Calculated properties

WCr<sub>2</sub>O<sub>6</sub> [P321] by r2SCAN+U -> mean atomic volume 10.3 Å³ per atom; vs experimental value: WCr2O6 (P42/mnm): volume 10.28 Å³/atom (diffraction)
Ca<sub>3</sub>Li<sub>2</sub>N<sub>6</sub> [Pmma] by r²SCAN -> Ca 3d projected DOS at the Fermi level (states/eV per Ca atom) 0.22, N 2p projected DOS at the Fermi level (states/eV per N atom) 0.29
PbAgTb [P6<sub>3</sub>mc] by r2SCAN + SOC (remark: The undoped crystal's own electrons and holes change the coefficient by 10 μV/K or more up to 10²⁰ per cm³ at 300 K, up to 10²⁰ at 600 K and up to 10²¹ at 900 K, and the second set's often at heavier doping and lower temperature too. Those values, of which some even have their sign reversed, hang on the overlap, and on giving electrons and holes the same relaxation time. r2SCAN can close a real gap. In the DFT code and without spin-orbit coupling, HSE06 gives these bands no gap) -> intrinsic a-axis conductivity per unit relaxation time (σ<sub>a</sub>/τ) at T = 300 K 76 ×10¹⁸ per Ω m s, intrinsic a-axis conductivity per unit relaxation time (σ<sub>a</sub>/τ) at T = 600 K 75 ×10¹⁸ per Ω m s, intrinsic a-axis conductivity per unit relaxation time (σ<sub>a</sub>/τ) at T = 900 K 75 ×10¹⁸ per Ω m s, undoped conductivity σ along lattice vector c divided by scattering time τ at 300 K 28 ×10¹⁸ per Ω m s, undoped conductivity σ along lattice vector c divided by scattering time τ at 600 K 30 ×10¹⁸ per Ω m s, undoped conductivity σ along lattice vector c divided by scattering time τ at 900 K 33 ×10¹⁸ per Ω m s
lutetium nickel borocarbide [I4/mmm] by r²SCAN -> calculated bandgap 0.00 eV; vs experimental value: band gap 0 eV (a metal, no gap)
GaZn<sub>2</sub>CoLa [P4/mmm] by r²SCAN -> (ρλ)_max (worst transport axis) 28.9 ×10⁻¹⁶ Ω m², spin polarization P of the electric current -6 %
Ga<sub>2</sub>CoMg [P2<sub>1</sub>/c] by GGA-PBEsol -> ΔE<sub>f</sub> -0.31 eV atom⁻¹
RuSnFeO<sub>6</sub> [P4<sub>2</sub>nm] by r2SCAN+U -> closest Ru–O contact distance 1.95 Å, closest Fe–O contact distance 2.01 Å, closest Sn–O contact distance 2.05 Å
delta-ammonium bromide by HSE -> calculated bandgap 5.44 eV